{"compound": "EuIrGe₃", "space_group": "I4mm", "lab value": "saturation moment per atom 1.4 μB (single crystal, in a saturating field, high-field magnetization)", "method": "PBE+D3", "remark": "in its own antiferromagnetic order", "magnetization M [μB/atom]": 0.00}
{"compound": "LaSc2MgCu4", "space_group": "R-3m", "method": "r2SCAN", "EFG V_zz (La) [×10²¹ V/m²]": -7.87, "EFG asymmetry (La)": 0.00, "magnitude of the La quadrupole coupling constant [MHz]": 39.2, "max. NQR freq. (La) [MHz]": 8.40, "EFG V_zz (Sc) [×10²¹ V/m²]": 4.98, "EFG asymmetry (Sc)": 0.00}
{"compound": "Y₃ReB₇", "space_group": "Cmcm", "method": "r2SCAN", "bulk modulus [GPa]": 175}
{"compound": "AgZrF₆", "space_group": "P1̄", "method": "r2SCAN shifted to the HSE06 gap", "index of refraction at 589 nm along a principal axis tilted 52° from b": 1.52, "refractive index at 589 nm for light polarized at 19° to a": 1.66, "refractive index at 589 nm at 11° to the c axis": 1.67}